{"compound": "AlCrV2O8", "space_group": "C2/m", "method": "r²SCAN+U, with HSE06's ε∞", "highest zone-centre phonon wavenumber with the longitudinal-optical (LO) correction [cm⁻¹]": 1046, "static birefringence": 0.37}
{"compound": "W7V", "space_group": "P4/mmm, #123", "method": "r²SCAN", "mean V Bader volume [Å3]": 10.1, "mean W Bader volume [Å3]": 16.4}
{"compound": "In3Sc4YN8", "space_group": "Cm, #8", "method": "DD-RSH-CAM", "calculated maximum bandgap in the neighbourhood of the Fermi energy [eV]": 2.711, "calculated ε(lowest unoccupied) − ε(highest occupied) [eV]": 2.711}
{"compound": "ordered Zr3Si2Se0.25S0.75", "space_group": "P-1, #2", "method": "r²SCAN", "B0 [GPa]": 136}
{"compound": "InKTe2", "space_group": "I4/mcm, #140", "method": "r²SCANh", "mean atomic volume [Å³ per atom]": 35.1, "experiment": "volume = 33.53 Å³/atom (diffraction)"}
{"compound": "TaSc2LiN4", "space_group": "P21/m, #11", "method": "r²SCAN", "magnetic moment per atom [Bohr magnetons per atom]": 0.00}
{"compound": "TcZnO3F3", "space_group": "R3, #146", "method": "HSE", "calculated lowest direct bandgap [eV]": 4.18, "calculated SOC-corrected band gap [eV]": 3.89}
{"compound": "sodalite-type Mg4P6N12S", "method": "r²SCAN", "remark": "signs depend on the cell's orientation", "r41^ion [pm/V]": -0.15}
{"compound": "ordered Mg0.125Hg0.25Zn0.625Te", "space_group": "P3m1, #156", "method": "GGA-PBEsol", "effective mass of electrons [m_0]": 0.05}
{"compound": "Mo2CH", "space_group": "R-3m", "system": "(10-17) surface", "method": "r²SCAN", "work function φ [eV]": 4.19}
{"compound": "single-layer antimonene on a Mg (0001) electrode", "method": "r²SCAN+rVV10 with HSE06 band edges", "remark": "this method failed a lab check: a barrier's change between two contacts, against spectra", "n-type Schottky barrier height [eV]": 0.684, "p-type Schottky barrier height [eV]": 0.785}
{"compound": "NiRuCaO6", "space_group": "P312, #149", "method": "HSE", "remark": "doubtful: the run may have ended in a false, metastable or unconverged electronic or spin state", "N(E) within ~0.2 eV of EF [states/eV per atom]": 0.210}
{"compound": "SnRb2Br4", "space_group": "Cmmm, #65", "method": "r²SCAN + SOC", "energy separation of the spin-split valence bands [meV]": 0.00, "linear-in-k valence-band spin-splitting parameter [eV Å]": 0.00, "conduction-electron spin splitting [meV]": 0.00, "spin-splitting coefficient α for conduction electrons [eV Å]": 0.00}
{"compound": "NiLiNa2Cl6", "space_group": "P1, #1", "method": "r²SCAN+U", "conduction-band effective mass at 8° from [1−10] [m_0]": 4.5, "conduction-band effective mass at 9° from [111] [m_0]": 14, "electron effective mass in a direction tilted 24 degrees from the perpendicular to the ab plane [m_0]": 44}
{"compound": "BaPtF6", "space_group": "R-3m", "system": "(01-12) surface, ending in F over 2 F", "method": "r²SCAN", "outward relaxation of surface F atoms relative to the slab center [Å]": -0.07}
{"compound": "AlAgZr", "space_group": "Cmcm, #63", "method": "r²SCAN", "elastic stiffness constant C44 [GPa]": 62.9, "elastic stiffness constant C55 [GPa]": 96.0, "elastic stiffness constant C66 [GPa]": 22.4}